First-principles data

Q: What does HSE06 give for Th2S3 (thorium sulfide) (No. 62)?
A: The computed bandgap is 0.0 eV.

Task: estimate the LDA result for intermetallic CoNiIn6 (No. 123).
Answer: computed bandgap 0.0 eV

Q: What does HSE06 give for Y5TaN6 (yttrium tantalum nitride) (No. 12)?
A: The computed bandgap is 0.0 eV.

Q: What does r²SCAN+rVV10 give for Li2TlReBr8 (lithium thallium rhenium bromide) (No. 2)?
A: The computed bandgap is 0.2 eV.

Q: What does PBEsol+DMFT give for Ca2LuNi7P3 (calcium lutetium nickel phosphide) (No. 119)?
A: The computed bandgap is 0.0 eV.

Task: estimate the HSE06 result for intermetallic LuNi5 (No. 191) (uniaxial strain ∥ [0001]: +1%).
Answer: computed bandgap 0.0 eV

Task: estimate the HSE06 result for C18H20CuN2O4 (P-1).
Answer: computed bandgap 3.1 eV

Task: estimate the PBEsol0 result for In7GaTe3Se5 (No. 156) (under an applied pressure of 3 GPa).
Answer: computed bandgap 1.2 eV

Task: estimate the GW (G₀W₀@HSE06) result for intermetallic TiRuIrAl (No. 216).
Answer: computed bandgap 0.7 eV

Q: What does r²SCAN+rVV10 give for Fr4CrTe4 (francium chromium telluride) (No. 121)?
A: The computed bandgap is 0.9 eV.

Task: estimate the HSE06 result for Ba2VS4 (barium vanadium sulfide) (No. 11).
Answer: computed bandgap 1.4 eV

Task: estimate the PBEsol result for LaBiO2Cl2 (No. 99).
Answer: computed bandgap 2.5 eV

Q: What does r²SCAN give for CaReO3 (calcium rhenium oxide) (No. 44)?
A: The computed bandgap is 1.6 eV.

As measured, ZnS (P63mc) has a band gap of 3.91 eV (2H, 2 K, gap at Gamma).
Task: estimate the HSE06 result for 2H-ZnS.
Answer: computed bandgap 3.3 eV

Task: estimate the LC-ωPBE result for K3B6O10Br (No. 160) (at the r2SCAN geometry).
Answer: computed bandgap 12.1 eV

Q: What does HSE06 give for Mn3HgS2Te2 (P3m1) (remark: not the ground state)?
A: The computed bandgap is 0.9 eV.

Task: estimate the r²SCAN+D4 result for LiPtTe (P-3m1).
Answer: computed bandgap 0.0 eV

Q: What does HSE06 give for KBiHg2F8 (potassium bismuth mercury fluoride) (No. 47)?
A: The computed bandgap is 4.0 eV.

Q: What does HSE06 give for TlPb2PuBr8 (thallium lead plutonium bromide) (No. 10)?
A: The computed bandgap is 2.8 eV.

Task: estimate the HSE06 result for C10H32CuN2O14P4 (No. 2).
Answer: computed bandgap 4.8 eV

Task: estimate the HSE06 result for Sr2ZrTiO6 (strontium zirconium titanium oxide) (No. 12) (-1.6% isotropic strain within the (001) plane).
Answer: computed bandgap 4.2 eV

Task: estimate the HSE06 result for MnTi2O5 (Cmcm).
Answer: computed bandgap 2.9 eV

Q: What does HSE06 give for K4NpO5 (potassium neptunium oxide) (No. 2)?
A: The computed bandgap is 4.0 eV.

Q: What does HSE06 give for intermetallic ZrIr6Al (No. 123) (uniaxial strain ∥ [001]: +2%)?
A: The computed bandgap is 0.0 eV.

Q: What does HSE06 give for BaLaMgTaO6 (No. 4)?
A: The computed bandgap is 5.7 eV.

Task: estimate the HSE06 result for Hf2V2N3 (hafnium vanadium nitride) (No. 139).
Answer: computed bandgap 0.0 eV

Q: What does HSE06 give for Rb2Au2SeS5 (C2) (on the lattice of K2Au2SeS5)?
A: The computed bandgap is 2.7 eV.

Task: estimate the HSE06 result for intermetallic WNi2 (No. 71) (-2% isotropic strain within the (001) plane).
Answer: computed bandgap 0.0 eV

Task: estimate the GW (G₀W₀@r²SCAN) result for ordered AlAs0.5P0.5 (No. 122).
Answer: computed bandgap 2.5 eV

Task: estimate the PBEsol result for the (100) face of MgPb2SSe2 (No. 44) (t_film = 8.1 Å).
Answer: computed bandgap 1.4 eV

Task: estimate the HSE06 result for BS2 (No. 14).
Answer: computed bandgap 3.3 eV

Experiment gives unstrained Ni3In (P63/mmc) a band gap of 0 eV (a metal, no gap).
Q: What does HSEsol give for intermetallic Ni3In (No. 194) (-2.4% [0001] uniaxial strain, lateral dimensions fixed)?
A: The computed bandgap is 0.0 eV.